Within r2SCAN+rVV10, Tl4HgBr6 (Im-3m, no. 229) is found to have an atomic volume of 36.3 Å^3/atom. As measured, Tl4HgBr6 (P4/mnc) has a volume of 32.29 Å³/atom (diffraction).

Within DFT (r2SCAN), LiPdPtCu (P4/nmm, no. 129) is found to have a D_calc of 11.82 g/cm³, an energy above the convex hull of competing phases of 101 meV atom⁻¹, an atomization energy per atom of 4.09 eV/atom and an electronic density of states at the Fermi level N(EF) of 0.55 per eV per atom.

A 2D slab of In4TeSe2S (Cm, no. 8) (2 layers) was studied in PET-OMAD-S+D3(BJ) (machine-learned potential), where its cleavage energy Ecl equals 0.50 J m⁻².

TiReRuSb (P4/nmm, no. 129) was studied in r2SCAN+rVV10, where its formation enthalpy equals -0.34 eV/atom.

Ba5O4(O2) (Cm) was studied in DFT (r2SCAN), where its energy above the convex hull of competing phases equals 12 meV atom⁻¹.

MnBr2·2H2O (C2/m, no. 12) was studied in r2SCAN+rVV10, where its maximum on-site magnetic moment equals 4.14 μB, its magnetic polarization J equals 0.00 T and its energy of the lowest non-ferromagnetic order relative to the ferromagnetic state equals -7 meV per magnetic atom.

Within HSE06+D3, ThBe2C2 (P-3m1) (remark: without LO-TO splitting) is found to have a highest phonon wavenumber at q = 0 (without LO–TO splitting) of 771 cm^-1.

Within DFT-PBEsol, MoPt2-type WPt2 is found to have a bulk elastic modulus of 326 GPa.